First-principles data

DFT-r2SCAN predicts that monoclinic Ca3Cl2O6Se2 (C2/m, monoclinic) (remark: without LO-TO splitting) has a highest zone-center phonon frequency of 835 cm-1. DFT-r2SCAN predicts that HfTi2S6 (R-3) (remark: without LO-TO splitting) has a highest zone-center phonon frequency of 353 cm-1. DFT-PBEsol gives tetragonal AgAlNbRu (I-4m2, tetragonal) (remark: without LO-TO splitting) a highest zone-center phonon frequency of 302 cm-1. Measurements on ZnO (P63mc) find a highest zone-centre phonon of 551.7 cm⁻¹ (single crystal, 10 K, inelastic neutron scattering). DFT (LDA) predicts that B1 zinc oxide (remark: without LO-TO splitting) has a highest zone-center phonon frequency of 251 cm-1. r2SCAN+rVV10 gives triclinic AsFO5Th2 (P-1, triclinic) (remark: without LO-TO splitting) a highest zone-center phonon frequency of 746 cm-1. When LiI (Fm-3m) is measured, the highest zone-centre phonon is 144 cm⁻¹ (film, far-infrared transmission). MACE-MPA-0 (machine-learned potential) predicts that cubic lithium iodide (ε_[001] = -2%, uniaxial) (remark: without LO-TO splitting) has a highest zone-center phonon frequency of 142 cm-1. DFT-PBE gives Mg3NF3 (Pm-3m) (+1.2% biaxial strain in the (111) plane) (remark: without LO-TO splitting) a highest zone-center phonon frequency of 546 cm-1. MACE-MPA-0 (machine-learned potential) gives B32 InNa (+1.2% equibiaxial strain in (001)) (remark: without LO-TO splitting) a highest zone-center phonon frequency of 160 cm-1. PET-OMAD-S (machine-learned potential) predicts that epsilon-zirconium dihydride (I4/mmm, tetragonal) (external pressure of 10 GPa) (remark: without LO-TO splitting) has a highest zone-center phonon frequency of 1346 cm-1. DFT-r2SCAN predicts that ZnBe(SeCN)4 (P-4) (remark: without LO-TO splitting) has a highest zone-center phonon frequency of 2219 cm-1. DFT-PBEsol predicts that ZnHgSeTe (R3m) (remark: without LO-TO splitting) has a highest zone-center phonon frequency of 175 cm-1. DFT-PBEsol gives trigonal AsInNV (P3m1, trigonal) (remark: doubtful; without LO-TO splitting) a highest zone-center phonon frequency of 532 cm-1. r2SCAN+rVV10 gives tetragonal Al2Se4Te (I4/m, tetragonal) (remark: without LO-TO splitting) a highest zone-center phonon frequency of 418 cm-1. DFT-PBEsol gives tetragonal CdTe4Tl2 (I-4, tetragonal) (remark: without LO-TO splitting) a highest zone-center phonon frequency of 152 cm-1. DFT-PBEsol predicts that hexagonal Hg2Y (P6/mmm, hexagonal) (remark: without LO-TO splitting) has a highest zone-center phonon frequency of 137 cm-1. PET-OMAD-S (machine-learned potential) predicts that chalcopyrite CdGeP2 (I-42d) (remark: without LO-TO splitting) has a highest zone-center phonon frequency of 373 cm-1. DFT-PBEsol predicts that tetragonal Al2InN3 (I-4m2, tetragonal) (-3% equibiaxial strain in (001)) (remark: without LO-TO splitting) has a highest zone-center phonon frequency of 760 cm-1. r2SCAN+rVV10 predicts that tetragonal Cl4SrTl2 (I4/mmm, tetragonal) (remark: without LO-TO splitting) has a highest zone-center phonon frequency of 198 cm-1. PET-OMat-S (machine-learned potential) gives tetragonal Cu2TaTi (P4/mmm, tetragonal) (in the TiTaRu2 lattice) (remark: without LO-TO splitting) a highest zone-center phonon frequency of 205 cm-1. DFT-r2SCAN gives monoclinic B3Na2O6Rb (C2/c, monoclinic) (remark: without LO-TO splitting) a highest zone-center phonon frequency of 1560 cm-1. PET-OMat-S (machine-learned potential) predicts that tetragonal Ca2P2Zn (I4/mmm, tetragonal) (remark: without LO-TO splitting) has a highest zone-center phonon frequency of 408 cm-1. PET-OMat-S (machine-learned potential) predicts that tetragonal AgAl5MoTi (P4/mmm, tetragonal) (remark: without LO-TO splitting) has a highest zone-center phonon frequency of 315 cm-1. Experiment gives unstrained ZnTe (zinc blende, F-43m) a highest zone-centre phonon of 177 cm⁻¹ (single crystal, 300 K, off-resonance Raman). revPBE gives ZnTe (F-43m) (-0.8% biaxial strain in the (001) plane) (remark: without LO-TO splitting) a highest zone-center phonon frequency of 163 cm-1. MACE-MPA-0 (machine-learned potential) predicts that hexagonal ordered Ge0.75Si0.25 (P6_3mc, hexagonal) (-1.6% equibiaxial strain in (0001)) (remark: without LO-TO splitting) has a highest zone-center phonon frequency of 352 cm-1. DFT-r2SCAN gives monoclinic Br6GePbRb2 (Pc, monoclinic) (remark: without LO-TO splitting) a highest zone-center phonon frequency of 215 cm-1. PET-MAD-S 1.6+D3(BJ) (machine-learned potential) gives α-aluminum fluoride (R-3c, rhombohedral) (external pressure of 5 GPa) (remark: without LO-TO splitting) a highest zone-center phonon frequency of 698 cm-1. r2SCAN+rVV10 gives orthorhombic BrNZn2 (Pna2_1, orthorhombic) (remark: without LO-TO splitting) a highest zone-center phonon frequency of 711 cm-1. DFT-r2SCAN gives tetragonal rubidium metatitanate (I4mm, tetragonal) (remark: without LO-TO splitting) a highest zone-center phonon frequency of 806 cm-1. DFT-HSE06 gives tetragonal ClCsF4 (I4/mcm, tetragonal) (remark: without LO-TO splitting) a highest zone-center phonon frequency of 536 cm-1. DFT-PBEsol predicts that Co4GeSi3 (R3) (+1.5% uniaxial strain along [0001]) (remark: without LO-TO splitting) has a highest zone-center phonon frequency of 426 cm-1. r2SCAN+D4 gives NbO2Cl (P21/m) (remark: without LO-TO splitting) a highest zone-center phonon frequency of 737 cm-1. DFT-PBE predicts that Ir3Si (Pm-3m) (remark: without LO-TO splitting) has a highest zone-center phonon frequency of 214 cm-1.